Q: What does vdW-DF3-opt2 give for CrAs (Pnma)?
A: The mean atomic volume is 15 A^3/atom.
Experiment gives it a volume of 15.57 Å³/atom (diffraction).